formula, space group, case, theory, remark, result, experimental value
CdTlICl₂, Pnma, -, DFT (r2SCAN), -, magnetic moment per atom 0.00 μB per atom, -
LaBa₂SbO₆, Fm-3m, -, hybrid DFT (HSE06), -, magnetic moment per atom 0.00 μB per atom, -
α-quartz germanium dioxide, -, "ε_[1-100] = +1.5%, uniaxial", DFT (PBEsol), -, static dielectric constant 6.4, "unstrained GeO2 (phase not stated): static permittivity = 7.44 (in the basal plane, 298 K, infrared)"
RbBiS2, C2/c, -, G0W0@r²SCAN (with r²SCAN's spin-orbit coupling added), -, calculated minimum direct band gap (G0W0+SOC) 2.55 eV; calculated energy difference between the lowest direct and fundamental quasiparticle gaps (G₀W₀ including spin–orbit coupling) 0.00 eV, -
NiAs-type nickel(II) telluride, -, -, DFT (PBEsol), -, density ρ 8.741 g/cm^3; mean NN distance 2.612 Å; a-axis length 3.972 Å; unit cell dimension c 5.180 Å; Ni-site bond length averaged over the 8 nearest neighbours 2.623 Å, "density = 8.08 g/cm³ (NiAs type, powder, pycnometry), a = 3.98 Å (hP4)"
GaAl2N3, I-4m2, -, PET-MAD-S 1.6 (machine-learned potential), -, arithmetic mean of the Voigt and Reuss shear moduli 124.8 GPa; E_VRH 309.0 GPa; c11 402.2 GPa; c12 38.33 GPa; c13 148.8 GPa; c33 290.0 GPa, -
CuScS₂, P3m1, -, GW (G0W0@PBE), -, calculated lowest direct band-gap energy E_dir 2.570 eV, smallest direct gap = 2.3 eV (optical absorption)
CrMgO₂, Pmna, -, r²SCAN+U, -, density ρ 3.98 g/cm^3; signed distance to the hull of all other phases (positive above) 333 meV per atom, -
AuCu, P4/mmm, on the lattice of NiCu, DFT (r2SCAN), -, intrinsic resistivity at 300 K 1.3 μΩ·cm, unstrained AuCu (Fm-3m): resistivity = 14 μΩ cm (atomically disordered)
AcTc4Ge2, Cmmm, -, PBEsol with the coupling to phonons, -, electronic specific heat coefficient γ 14.67 mJ/(mol K²), -
SnCs₄Cl₆, P4/mnc, -, r²SCAN+rVV10, -, magnetic moment per atom 0.00 μB per atom, -
Li4TlBr5, I4/m, -, r²SCAN+rVV10, -, density ρ 4.31 g/cm^3; signed distance to the hull of all other phases (positive above) 83 meV per atom; cohesive energy 3.12 eV atom⁻¹, -
GaTeI, P3m1, -, DFT (r2SCAN), -, formation energy per atom -0.49 eV atom⁻¹, -
AgY₂I₂, P-3m1, -, DFT (PBE), -, atomic volume 35.5 A^3/atom, -
L21 SnNi₂Mg, -, -, PET-OMAD-S (machine-learned potential), without LO-TO splitting, highest optical phonon frequency at Γ 288 1/cm, -
cubic boron arsenide, -, (001)-plane biaxial strain: -1.2%, DFT (PBEsol), -, average electron effective mass 0.29 m_e, -